Sr [Fm-3m] | DFT (r2SCAN) | calculated band gap: 0.00 eV [measured: band gap = 0 eV (a metal, no gap)]
MgAg2Ga6 [P21/c] | hybrid DFT (HSE06) | calculated band gap: 0.00 eV
Cd3Te2Se [P3m1, #156] | G0W0 with spin-orbit coupling | calculated band gap: 1.08 eV
Pb4SnSSe4 [R3m, #160] | revPBE0 | calculated band gap: 1.22 eV
Li2CdGeSe2Te2 [Fmm2] | DFT (PBEsol) | calculated band gap: 0.50 eV
Ca2MoO5 [C2, #5] | hybrid DFT (HSE06) | calculated band gap: 4.41 eV
Cs2SiCl6 [Fm-3m, #225] | evGW@r²SCAN | calculated band gap: 7.28 eV
UPt4Ag [F-43m, #216] | DFT (PBEsol) | calculated band gap: 0.00 eV
ordered AgCd0.5Zn1.5GaS4 [P1, #1], at 8 gigapascals | hybrid DFT (HSE06) | calculated band gap: 3.01 eV
ordered PbHf0.5Ti0.5O3 [R3, #146] | hybrid DFT (HSE06) | calculated band gap: 3.87 eV
RbCdSbCl6 [P312, #149] | BLYP | calculated band gap: 3.52 eV
CsMnInTe3 [C2/c, #15] | r²SCAN+rVV10 | calculated band gap: 1.77 eV
ordered In0.125Ga0.875P [R3m, #160] | hybrid DFT (HSE06) | calculated band gap: 1.96 eV
La2WO6 [Pmn21, #31] | hybrid DFT (HSE06) | calculated band gap: 4.41 eV
GdZr6NbO16 [P1, #1] | DFT (r2SCAN) | calculated band gap: 3.80 eV
Ba2SrSO6 [Fm-3m, #225], at 4.5 gigapascals | hybrid DFT (HSE06) | calculated band gap: 5.77 eV